Computed values

Crystal	Space group	expt.	Theory	Volume [Å³ per atom]
Mg2Cd2STe3	Pmm2	-	r2SCAN	31.5
SrCaAl2Si2N6	P1	-	HSE06+D3	11.6
ordered AlAs0.25Sb0.75	P-4m2	-	PBEsol	27.6
BaAl2Si2O8	P-3	BaAl2Si2O8 (P21/c): volume = 14.35 Å³/atom (diffraction)	r2SCAN	14.6